Simulation summary

According to r²SCAN+rVV10 shifted to the HSE06 gap, Cs3Er2HoTe6 (C2/m, monoclinic) has a refractive index extrapolated to infinite wavelength of 2.47, an ε_∞ of 6.10, a n(589 nm) of 2.74, a Δn(λ → ∞) of 0.102, a birefringence Δn at 589 nm of 0.187 and a photon energy hν at the 1 per micron onset of direct absorption of 2.86 eV.
According to DFT (r2SCAN), Ag2Ca4N (I4_1/amd, tetragonal) has an interband contribution to ε_2 at 3 eV of 4.9 and an interband contribution to ε_2 at 5 eV of 3.7.
At the DFT (r2SCAN) level, Fe6Rh5Ir (Immm) shows a ΔH_f of -0.22 eV atom⁻¹.
According to DFT (r2SCAN), IrNb2Ta (Ama2, orthorhombic) has a nearest-neighbour spacing d(Nb–Nb) of 2.56 angstrom, a distance between the nearest tantalum and niobium atoms of 2.57 angstrom and a distance between the nearest tantalum and iridium atoms of 2.87 angstrom.
According to DFT (r2SCAN), LaNbO6SrV (P2_1, monoclinic) has a ΔH_f of -3.18 eV atom⁻¹.
According to MACE-MPA-0 (machine-learned potential), Bi2GaHfTa2Zr3 (Amm2, orthorhombic) has a shear modulus (VRH average) of 49.04 GPa, a VRH Young's modulus of 127.8 GPa, a maximum zone-centre vibrational frequency of the computational cell of 238.1 cm-1, a mixing energy relative to Hf3Zr3GaBi2 and Ta3Zr3GaBi2 in the P-62m structure of 3.819 meV per atom, a VRH Poisson's ratio of 0.303 and a longitudinal sound speed in the polycrystalline material of 3.918 km s⁻¹.
At the DFT (r2SCAN) level, NOTi3 (R3c, rhombohedral) shows a hyperbolic bandwidth of 0.00 eV, a chroma of 1, a CIELAB L* of 76, a color coordinate a* of 0.00, a CIELAB b* of 0.0 and a smallest principal plasma frequency ħω_p of 2.99 eV.
According to r²SCAN + spin-orbit coupling, Br2NbS2 (P-1, triclinic) has an undoped Seebeck coefficient at 900 K of -434 μV K⁻¹.
According to r²SCAN with HSE06 band edges, the point defect S(F) in FO4PZr (C2/c, monoclinic) (remark: further charges may be stable) has an ε(0/−) − E_v of 2.79 eV and an E_c − ε(0/−) of 3.34 eV.
According to DFT (r2SCAN), Ag2GeTeO6 (R3) has a ΔH_f of -1.03 eV atom⁻¹.
According to DFT (PBEsol), HfLuZr2 (Cmmm, orthorhombic) has a wavenumber of the lowest-lying optical phonon at the Brillouin zone centre (negative if imaginary) of 34.95 cm-1, an electron-phonon coupling constant λ of 1.356 and a 300 K electron mean free path of 1.847 nm.
At the DFT (r2SCAN) level, AuTi2Zn (P4/mmm, tetragonal) shows an interband contribution to ε_2 at 3 eV of 13 and an interband contribution to ε_2 at 5 eV of 6.7.
At the hybrid DFT (HSE06) level, C3H2AgN3O2 (P2_1/c, monoclinic) shows a computed bandgap in the monolayer limit of 2.88 eV.
At the DFT (r2SCAN) level, AgLa3Pt (P-1, triclinic) shows an average QTAIM charge of La of 1.11 e, an average QTAIM charge of Pt of -1.95 e and an average QTAIM charge of Ag of -1.38 e.
At the hybrid DFT (HSE06) level, AtFrO6Pt (P312, trigonal) shows a computed band gap of 2.06 eV.
At the DFT (r2SCAN) level, an AlNi4Si3Y2(100) slab (P-4m2, tetragonal) (NM calculation) shows a surface formation energy of 1.83 J/m2.
According to DFT (r2SCAN), BCoMo (Pnma, orthorhombic) has a Mo 4d electron count per atom (filled states) of 5.1, a Mo 4d-band center vs. E_F (occupied states) of -3.45 eV, a Co 3d electron count per atom (filled states) of 7.8, a Co 3d-band center vs. E_F (occupied states) of -2.35 eV, a B 2p electron count per atom (filled states) of 2.6 and a B 2p-band center vs. E_F (occupied states) of -4.28 eV.
According to DFT (r2SCAN), CuGa4PdY2 (Amm2, orthorhombic) has an intraband plasma frequency Ω_p of 3.3 eV, an rms electron speed at E_F of 0.52 ×10⁶ m/s, a total density of states at E_F (spin up + spin down) of 0.28 per eV per atom, a λ_ep of 0.30, a transport e-ph coupling strength (λ_tr) of 0.30 and a phonon energy at 50% of the integrated transport EPC strength λ_tr of 14 meV.
According to hybrid DFT (HSE06), Ag2Cl6Re (R-3, rhombohedral) has a computed band gap of 2.53 eV.
At the PBEsol+D3(BJ) level, SrCaMgSe3 (C2/c) shows an average volume per atom of 24.4 Å³ per atom.
According to HSE06 + spin-orbit coupling, Sb2SiTe4 (R-3m, rhombohedral) has an undoped c-axis Seebeck coefficient at 300 K of 134 μV K⁻¹ and an undoped c-axis Seebeck coefficient at 600 K of 254 μV K⁻¹.
At the DFT (r2SCAN) level, La3Mn2N6 (I4/mmm, tetragonal) shows a fractional change in magnetic moment per fractional change in volume of 0.55 and an incompressibility K of 159 GPa.
According to DFT (r2SCAN), Al2NbSc (P4/mmm, tetragonal) (remark: metallic, and in good metals electrons carry most of the heat) has a bulk modulus divided by modulus of rigidity of 1.92, a longitudinal speed of sound of 6.52 km s⁻¹, a transverse sound velocity of 3.61 km s⁻¹, a mean sound velocity v_m of 4.03 km s⁻¹, a Debye temp. of 460 K and a κ_L,min of 1.1 W m⁻¹ K⁻¹.
According to PET-OMat-S (machine-learned potential), alpha-Ti has an average volume per atom of 17.3 Å³ per atom. As measured, it has a volume of 17.64 Å³/atom (diffraction).